DFT results

CuCsO (space group I4/mmm) | DFT-PBEsol | theoretical band gap 0.9 eV
VCu2S4 (space group P-42m), (001) biaxial strain, ε∥ = +2.4%, ε⊥ = 0 | r²SCAN+D3(BJ) | theoretical band gap 0.0 eV
Fe2Sm3Ge7 (space group Cmmm) | DFT-r2SCAN (remark: 4f levels left out) | theoretical band gap 0.0 eV
B1 AlN, -2% uniaxial strain parallel to [110] | DFT-r2SCAN | theoretical band gap 5.5 eV; vs experiment: unstrained AlN (2H, P63mc): band gap 6.2 eV (direct)
MgK2GeS4 (space group C2), (100) surface plane, 10.6 Å thick | HISS+SOC | theoretical band gap 4.0 eV
Mn2KRbBr6 (space group C2/c) | r²SCAN+U+rVV10 | theoretical band gap 4.2 eV
CsSr2NpO5 (space group Immm) | DFT-HSE06 | theoretical band gap 3.3 eV
C4Te6 (space group P21/c) | rVV10 | theoretical band gap 0.4 eV
AlAuPt (space group Cmme), superlattice with 2/2 periodicity | DFT-HSE06 | theoretical band gap 0.0 eV
GaNaO2 (space group Pna2_1) | DFT-HSE06 | theoretical band gap 4.7 eV
CuCo (space group R-3m), (11-20) surface plane, 3.7 Å thick | r²SCAN+rVV10 | theoretical band gap 0.0 eV
Te2Br (space group Pnma) | DFT-HSE06 | theoretical band gap 0.8 eV; vs experiment: Te2Br (phase not stated): optical gap 0.6 eV (powder, diffuse reflectance)
Ir8MgBa7F48 (space group P1) | DFT-HSE06 | theoretical band gap 1.9 eV
TaNb2Al (space group P4/mmm), (110) surface, 9.5 Å film | rev-vdW-DF2 | theoretical band gap 0.0 eV
Al2SrO4 (space group C2), (010) in-plane biaxial strain of -1.5% | DFT-HSE06 | theoretical band gap 6.0 eV; vs experiment: unstrained Al2SrO4 (P21): optical gap 6.5 eV (onset of fundamental absorption in VUV spectra)
Zn2AcPN4 (space group I-42m) | DFT-HSE06 | theoretical band gap 2.7 eV
PtFe6Ge (space group P4/mmm) | DFT-PBEsol | theoretical band gap 0.0 eV
AuNiTi2 (space group P4mm), (110) surface plane, 4.5 Å thick | BEEF-vdW | theoretical band gap 0.0 eV
SmKSe2 (space group R-3m), 1 GPa | PBEsol+SOC | theoretical band gap 0.0 eV
RbTiO10N3 (space group P2_1) | DFT-HSE06 | theoretical band gap 4.5 eV
PuH2Cl6 (space group C2/c) | DFT-HSE06 | theoretical band gap 2.4 eV
VLa2BaN4 (space group Cmcm) | DFT-HSE06 | theoretical band gap 0.0 eV
C15H14F3N3O3 (space group P-1) | DFT-HSE06 | theoretical band gap 3.8 eV
Al2ZnNiSr (space group I4mm) | SCAN | theoretical band gap 0.0 eV
NbPt (space group Pmma), +3.6% shear strain between [010] and [001] | AM05 | theoretical band gap 0.0 eV; vs experiment: unstrained NbPt (phase not stated): band gap 0 eV (a metal, no gap)
TaLa2N3O (space group Immm) | DFT-HSE06 | theoretical band gap 1.3 eV
MoAgBa2O6 (space group C2/m) | DFT-HSE06 | theoretical band gap 1.3 eV
Cs3BaPb2F9 (space group P-3m1) | DFT-HSE06 | theoretical band gap 5.1 eV
PbSi5 (space group Fmm2), -1% uniaxial strain parallel to [100] | DFT-PBEsol | theoretical band gap 0.0 eV
Na5EuTaAs4 (space group Cc) | r²SCAN+rVV10 | theoretical band gap 0.2 eV
Hf3Rb4S14 (space group C2/c) | DFT-HSE06 | theoretical band gap 2.9 eV
BeHgSe2 (space group I-42d) | DFT-HSE06 | theoretical band gap 1.9 eV